1. monoclinic La2Ni3Zn2 (C2/m): r2SCAN meta-GGA ΔE_hull 43 meV/atom, atomization energy per atom 3.85 eV/atom, electronic density of states at the Fermi level N(EF) 0.48 per eV per atom, bare electronic specific heat coefficient γ 7.91 mJ/(mol K²), density 6.98 g/cc
2. MoS2 (R-3m): PBEsol+DMFT γ 3.201 mJ/(mol K²)
3. monoclinic MnTe8Ti4 (C2/m): r²SCAN+rVV10 ΔE_hull 3 meV/atom, atomization energy per atom 4.13 eV/atom, electronic density of states at the Fermi level N(EF) 0.45 per eV per atom, bare electronic specific heat coefficient γ 13.7 mJ/(mol K²), density 6.21 g/cc, formation energy with SOC -0.803 eV/atom
4. monoclinic Hf2NbZn2 (C2/m): r2SCAN meta-GGA ΔE_hull 103 meV/atom, atomization energy per atom 4.51 eV/atom, electronic density of states at the Fermi level N(EF) 0.68 per eV per atom, bare electronic specific heat coefficient γ 8.05 mJ/(mol K²), density 10.72 g/cc, formation energy with SOC -0.094 eV/atom
5. rhombohedral OP3S3Sc8 (R-3m): r2SCAN meta-GGA ΔE_hull 100 meV/atom, atomization energy per atom 5.51 eV/atom, electronic density of states at the Fermi level N(EF) 0.41 per eV per atom, bare electronic specific heat coefficient γ 14.4 mJ/(mol K²), density 3.42 g/cc
6. cubic CrCs2F6 (Fm-3m): r²SCAN+U lattice vibrational entropy at 50 K 54.9 J/(mol K), lattice vibrational entropy at 100 K 121.5 J/(mol K), lattice vibrational entropy at 200 K 222.3 J/(mol K), lattice vibrational entropy at 298 K 295.2 J/(mol K), lattice vibrational entropy at 600 K 439.2 J/(mol K), lattice vibrational entropy at 1000 K 550.8 J/(mol K)
7. orthorhombic CuMg6Rh5 (Immm): r2SCAN meta-GGA ΔE_hull 0.0 meV/atom, atomization energy per atom 3.89 eV/atom, electronic density of states at the Fermi level N(EF) 0.39 per eV per atom, bare electronic specific heat coefficient γ 11.0 mJ/(mol K²), density 6.79 g/cc
8. monoclinic Co2RhS4 (C2/m): r2SCAN meta-GGA ΔE_hull 92 meV/atom, atomization energy per atom 4.30 eV/atom, electronic density of states at the Fermi level N(EF) 0.33 per eV per atom, bare electronic specific heat coefficient γ 5.53 mJ/(mol K²), density 5.63 g/cc
9. triclinic Cu2F8KSn (P-1): r2SCAN meta-GGA ΔE_hull 88 meV/atom, atomization energy per atom 3.86 eV/atom, electronic density of states at the Fermi level N(EF) 0.35 per eV per atom, bare electronic specific heat coefficient γ 10.0 mJ/(mol K²), density 4.05 g/cc, formation energy with SOC -2.281 eV/atom
10. tetragonal BiCaZr (I4/mmm): r²SCAN+rVV10 ΔE_hull 61 meV/atom, atomization energy per atom 4.26 eV/atom, electronic density of states at the Fermi level N(EF) 0.76 per eV per atom, bare electronic specific heat coefficient γ 5.34 mJ/(mol K²), density 6.80 g/cc, formation energy with SOC -0.652 eV/atom
11. K4PdAs2 (R-3m), (0001) surface, 9.2 Å film: PBEsol+DMFT γ 9.751 mJ/(mol K²)
12. triclinic C4HfZr4 (P-1): r²SCAN, quasi-harmonic to first order, at constant pressure, with the electrons' part, if any CP (r²SCAN, T = 300 K) 178.2 J/(mol K)
13. tetragonal HfIrLa (P4/nmm): r2SCAN meta-GGA ΔE_hull 0.0 meV/atom, atomization energy per atom 6.58 eV/atom, electronic density of states at the Fermi level N(EF) 1.14 per eV per atom, bare electronic specific heat coefficient γ 8.04 mJ/(mol K²), density 11.53 g/cc, formation energy with SOC -0.780 eV/atom
14. Ni3Pt4Cu (P4/mmm): PBEsol+DMFT γ 52.360 mJ/(mol K²)
15. Ni3Sn (P63/mmc): PBEsol+DMFT γ 6.880 mJ/(mol K²) [measured: Sommerfeld coefficient 9 mJ/(mol K²) (from the heat capacity, on a polycrystal)]
16. tetragonal HfO8Si2Ti (I-4m2): PET-OMAD-S (machine-learned potential) average linear thermal expansion coefficient at 300 K 3.814 ppm/°C, Gruneisen gamma at 300 K 0.936, heat capacity Cp at 300 K 202.7 J/(mol K), 298.15 K entropy 176.4 J/(mol K)
17. amorphous CoFeTaNi (atomic ratio Co:Fe:Ta:Ni = 42:27:18:13): r2SCAN meta-GGA (remark: a learned potential made the glass) phonon entropy at 300 K 3.80 k_B per atom, zero point energy EZP 34.0 meV/atom
18. monoclinic AgIrSr3 (C2/m): r2SCAN meta-GGA ΔE_hull 57 meV/atom, atomization energy per atom 3.29 eV/atom, electronic density of states at the Fermi level N(EF) 0.54 per eV per atom, bare electronic specific heat coefficient γ 6.30 mJ/(mol K²), density 5.38 g/cc, formation energy with SOC -0.212 eV/atom
19. tetragonal Co3Sc2Zr (P4/mmm): PBEsol+DMFT γ 22.374 mJ/(mol K²)
20. Ni9Zn2Ge (P4/mmm): r2SCAN meta-GGA ΔE_hull 17 meV/atom, atomization energy per atom 4.21 eV/atom, electronic density of states at the Fermi level N(EF) 0.61 per eV per atom, bare electronic specific heat coefficient γ 17.3 mJ/(mol K²), density 9.18 g/cc
21. (001) orthorhombic Ni3V2 surface (Cmcm), thickness t = 6.1 Å: PBEsol+DMFT γ 36.050 mJ/(mol K²)
22. monoclinic AgSbZn (C2/m): r2SCAN meta-GGA ΔE_hull 78 meV/atom, atomization energy per atom 2.28 eV/atom, electronic density of states at the Fermi level N(EF) 0.11 per eV per atom, bare electronic specific heat coefficient γ 0.75 mJ/(mol K²), density 7.22 g/cc, formation energy with SOC 0.012 eV/atom
23. hexagonal BO9Pr3W (P63): r2SCAN meta-GGA Cv(50 K) 46 J/(mol K), Cv(100 K) 115 J/(mol K), Cv(200 K) 206 J/(mol K), Cv(298 K) 256 J/(mol K), Cv(600 K) 315 J/(mol K), Cv(1000 K) 336 J/(mol K)
24. Re2Al (I4/mmm): r2SCAN meta-GGA ΔE_hull 0.0 meV/atom, atomization energy per atom 6.53 eV/atom, electronic density of states at the Fermi level N(EF) 0.46 per eV per atom, bare electronic specific heat coefficient γ 3.24 mJ/(mol K²), density 15.57 g/cc, formation energy with SOC -0.268 eV/atom
25. orthorhombic Au4CoGa (Cmmm): PBEsol+DMFT γ 69.36 mJ/(mol K²)
26. orthorhombic ErGeMn (Pnma): r2SCAN meta-GGA ΔE_hull 0.0 meV/atom, electronic density of states at the Fermi level N(EF) 0.77 per eV per atom, bare electronic specific heat coefficient γ 5.46 mJ/(mol K²), density 8.46 g/cc, net moment of the non-4f electrons 0.00 μB per formula unit
27. orthorhombic HfO4Sn (Cmmm): r²SCAN, harmonic, at constant volume harmonic vibrational heat capacity at 298 K calculated with r2SCAN 112.8 J/(mol K)
28. HfFe4P2 (P42/mnm): r2SCAN meta-GGA ΔE_hull 7 meV/atom, atomization energy per atom 5.11 eV/atom, electronic density of states at the Fermi level N(EF) 0.56 per eV per atom, bare electronic specific heat coefficient γ 9.17 mJ/(mol K²), density 8.70 g/cc, formation energy with SOC -0.568 eV/atom
29. orthorhombic Cr2O4Si (Fddd): r²SCAN+U Cv(50 K) 14.7 J/(mol K), Cv(100 K) 46.9 J/(mol K), Cv(200 K) 95.2 J/(mol K), Cv(298 K) 122.5 J/(mol K), Cv(600 K) 156.1 J/(mol K), Cv(1000 K) 167.3 J/(mol K)
30. (10-10) trigonal Ge2LaMgPd2 surface (P-3m1), thickness t = 11.2 Å: PBEsol+DMFT γ 9.144 mJ/(mol K²)
31. orthorhombic GeIn3La4 (Pmm2): r2SCAN meta-GGA ΔE_hull 42 meV/atom, atomization energy per atom 4.06 eV/atom, electronic density of states at the Fermi level N(EF) 0.51 per eV per atom, bare electronic specific heat coefficient γ 9.68 mJ/(mol K²), density 6.39 g/cc
32. hexagonal BSi3Zr5 (P63/mcm): r2SCAN meta-GGA ΔE_hull 79 meV/atom, atomization energy per atom 6.28 eV/atom, electronic density of states at the Fermi level N(EF) 0.61 per eV per atom, bare electronic specific heat coefficient γ 12.96 mJ/(mol K²), density 5.80 g/cc